First-principles data

r²SCAN+rVV10 gives melt-quenched amorphous Ta₀.₆₄La₀.₃₆O₂.₁₄ (remark: a learned potential made the glass) a mean Born effective charge of lanthanum of 4.40 e, a mean Born effective charge of oxygen of -2.40 e and a mean Born effective charge of tantalum of 5.56 e.

WC gives Mg3ZnO4 (P-6m2) (at 6 GPa) a volume of 10.8 A^3/atom.

r²SCAN+rVV10 with HSE06 band edges gives the MoSi₂N₄/MoTe₂ vdW heterojunction a barrier height for electrons going from MoTe₂ to MoSi₂N₄ of 0.075 eV.

HSE06 predicts that a substitutional Si impurity at the Bi site (3-fold site) in HP-Bi₂O₃ (P31c) (1 in 16) (remark: doubtful) has a calculated largest Eg near the Fermi energy of 2.376 eV, a total spin moment ms of the cell of 0.500 Bohr magnetons and a maximum local spin moment of 0.045 Bohr magnetons. When undoped Bi2O3 (α, monoclinic, P21/c) is measured, the band gap is 2.8 eV.

r²SCAN+U gives Ca₃FeScSi₃O₁₂ (Ia3̄) a principal component of the electric field gradient at the scandium site of 2.29 ×10²¹ V/m², an asymmetry parameter of the electric field gradient at Sc of 0.00, a modulus of the scandium nuclear quadrupole coupling e²Qq/h of 12.2 MHz, a frequency of the uppermost Sc NQR line of 2.61 MHz, a principal component of the electric field gradient at the silicon site of -1.68 ×10²¹ V/m² and an asymmetry parameter of the electric field gradient at Si of 0.51.

r²SCAN gives alpha-NbO₂ (I4₁/a) a crystal density of 5.88 g cm⁻³, a ΔE vs. competing phases of -20 meV/atom and an E_coh of 6.83 eV per atom. Measurements on it find a density of 5.9 g/cm³ (tetragonal, theoretical density) and a cohesive energy of 6.9272 eV per atom (tetragonal, 0 K).

r²SCAN+rVV10 predicts that C₂₆H₂₂N₂O₁₀S₂ (P1̄) has an energy above hull (E_hull) of 207 meV/atom, an E_coh of 5.11 eV per atom and a crystal density of 1.65 g cm⁻³.

r²SCAN gives diaspore (AlO(OH)) a ΔHf of -2.50 eV per atom. In the lab, it shows a formation enthalpy of -1003 kJ/mol (powder, calorimetry of the decomposition).

r²SCAN+rVV10 predicts that NaIBr₃ (P1̄) has an energy above hull (E_hull) of 36 meV/atom, an E_coh of 2.12 eV per atom, a crystal density of 3.99 g cm⁻³ and an E_form (SOC) of -0.715 eV per atom.

r²SCAN+rVV10 predicts that Ru₂Si(001) (Pnma)/Cu₂SiSe₃(010) (Cc) (remark: this method failed a lab check: work of separation) has a work of separation of 2.18 J/m^2.

HSE06 with spin–orbit coupling predicts that holes in MoO₃ (Pc) has a S at carrier concentration 1e+18 cm⁻³ and T = 900 K of 740 μV K⁻¹, a S at carrier concentration 1e+19 cm⁻³ and T = 900 K of 541 μV K⁻¹, a S at carrier concentration 1e+20 cm⁻³ and T = 900 K of 343 μV K⁻¹ and a S at carrier concentration 1e+21 cm⁻³ and T = 900 K of 145 μV K⁻¹.

r²SCAN+U gives InCrTeO6 (P-31c) a Te 5s orbital occupancy per atom of 0.7, a centroid of the occupied Te 5s PDOS (E_VBM = 0) of -10.18 eV, a Te 5p orbital occupancy per atom of 1.2, a centroid of the occupied Te 5p PDOS (E_VBM = 0) of -6.24 eV, an O 2p orbital occupancy per atom of 5.0 and a centroid of the occupied O 2p PDOS (E_VBM = 0) of -3.44 eV.

r²SCAN gives YPd₄Si (Cmmm) a DOS at the Fermi level of 0.44 per eV per atom.

r²SCAN with spin–orbit coupling predicts that Ag5(PO4)F2 (Amm2) has a valence-band spin splitting of 0.00 meV and a SOC-induced conduction-band spin splitting of 0.00 meV.

r²SCAN gives the neutral Sn vacancy in CrRh₆Sn (P4/mmm) (32-atom cell) an average outward displacement of the defect's nearest neighbors of -0.056 Å and a greatest distance moved by any host atom of 0.066 Å.

r²SCAN+rVV10 predicts that Cs₂BH₄ (P2₁/m) has an imaginary dielectric function ε2 (interband only) at 0.5 eV of 0.04, an imaginary dielectric function ε2 (interband only) at 0.75 eV of 0.34, an imaginary dielectric function ε2 (interband only) at 1 eV of 0.74, an imaginary dielectric function ε2 (interband only) at 1.25 eV of 2.6, an imaginary dielectric function ε2 (interband only) at 1.5 eV of 2.5 and an imaginary dielectric function ε2 (interband only) at 2 eV of 0.63.